According to G0W0 with the Wannier-Mott model (from r2SCAN), FeSi-type RuSi (P213) (remark: estimated for the indirect exciton, with the direct one at 0.55 eV, and with the binding by the Wannier-Mott model) has a calculated optical gap by G0W0 and the Bethe-Salpeter equation of 0.43 eV. Experimentally, it has a band gap of 0.26 eV (electrical transport).

According to G0W0 with the Bethe-Salpeter equation (from r2SCAN), tetragonal Li2CaGeO4 (#121) has a calculated optical gap by G0W0 and the Bethe-Salpeter equation of 6.73 eV, an energy of the lowest direct exciton by G0W0 and the Bethe-Salpeter equation of 6.79 eV and a calculated binding energy of the exciton that the optical gap counts of 0.60 eV.